Simulation summary

## cubic Mn4NbTa (F-43m)
SevenNet-0 (machine-learned potential) results
softest optical mode frequency at q = 0 (negative if unstable): 42.90 cm⁻¹

## Li8PtO6 (R-3)
DFT (PBEsol) results
softest optical mode frequency at q = 0 (negative if unstable): 190.4 cm⁻¹
isotropic average of the lattice thermal conductivity tensor at 300 K: 4.504 W/(m·K)
basal-plane (⊥ c) lattice thermal conductivity at T = 300 K: 4.266 W/(m·K)
lattice thermal conductivity parallel to c (300 K): 4.979 W/(m·K)
direction-averaged lattice contribution to the thermal conductivity at 300 K with every element isotopically pure: 4.520 W/(m·K)

## cubic CdFe2V (Fm-3m)
DFT (PBEsol) results
remark: doubtful
softest optical mode frequency at q = 0 (negative if unstable): 179.0 cm⁻¹

## 6H-SiC (P63mc), started as P63mc (form 2)
DFT (PBEsol) results
softest optical mode frequency at q = 0 (negative if unstable): 139.5 cm⁻¹
basal-plane (⊥ c) lattice thermal conductivity at T = 300 K: 415.2 W/(m·K)
experiment: thermal conductivity = 490 W/(m K) (6H, single crystal, in the basal plane, 300 K, high purity)

## PbGaSnH (P3m1)
r2SCAN meta-GGA results
softest optical mode frequency at q = 0 (negative if unstable): -74.46 cm⁻¹

## KLaHf2Se6 (P4/mmm)
revPBE results
softest optical mode frequency at q = 0 (negative if unstable): -80.76 cm⁻¹

## cubic La3NY (Pm-3m)
MACE-MPA-0 (machine-learned potential) results
softest optical mode frequency at q = 0 (negative if unstable): 59.55 cm⁻¹

## AlB2-type yttrium diboride (P6/mmm)
r2SCAN meta-GGA results
softest optical mode frequency at q = 0 (negative if unstable): 351.7 cm⁻¹
ρ_ab (phonon-limited, 300 K): 14.17 uOhm cm
c-axis resistivity due to electron-phonon scattering at 300 K: 15.66 uOhm cm
λ_e-ph: 0.414
mean free path l_e of conduction electrons at 300 K: 9.725 nm
experiment: resistivity = 39 μΩ cm (single crystal, in the basal plane, 293 K), resistivity = 39 μΩ cm (298 K)

## cubic double perovskite BYNO
r2SCAN meta-GGA results
softest optical mode frequency at q = 0 (negative if unstable): -77.65 cm⁻¹

## trigonal H6LiMg2NaPd2 (P-3m1)
PET-OMat-S (machine-learned potential) results
softest optical mode frequency at q = 0 (negative if unstable): -554.2 cm⁻¹

## AgBaAs (P-6m2)
DFT (PBEsol) results
softest optical mode frequency at q = 0 (negative if unstable): 77.78 cm⁻¹

## RuAgCu (P3m1)
PET-OMat-S (machine-learned potential) results
softest optical mode frequency at q = 0 (negative if unstable): 74.62 cm⁻¹

## CaZnSe2 (P3m1)
DFT (PBEsol) results
softest optical mode frequency at q = 0 (negative if unstable): 32.74 cm⁻¹
average electronic part of the relative permittivity: 5.873
long-wavelength refractive index n_∞ averaged over polarisation directions: 2.424

## trigonal Mg3Sb2 (magnesium antimonide) (P-3m1), at 1 GPa
DFT (PBEsol) results
softest optical mode frequency at q = 0 (negative if unstable): 77.52 cm⁻¹
isotropic average of the lattice thermal conductivity tensor at 300 K: 2.059 W/(m·K)
basal-plane (⊥ c) lattice thermal conductivity at T = 300 K: 1.969 W/(m·K)
lattice thermal conductivity parallel to c (300 K): 2.238 W/(m·K)
direction-averaged lattice contribution to the thermal conductivity at 300 K with every element isotopically pure: 2.069 W/(m·K)
experiment: Mg3Sb2 (P-3m1): thermal conductivity = 1.4 W/(m K) (300 K, lattice part, p-type, approximate); Mg3Sb2 (P-3m1) at ambient pressure: thermal conductivity = 2.08 W/(m K) (295 K), thermal conductivity = 1.55 W/(m K) (single crystal, in the basal plane, steady state below 300 K)

## tetragonal MgO2Zn (P-4m2)
optB88-vdW results
softest optical mode frequency at q = 0 (negative if unstable): 195.0 cm⁻¹

## HfNbCN (I41md)
PET-OMat-S (machine-learned potential) results
softest optical mode frequency at q = 0 (negative if unstable): 127.8 cm⁻¹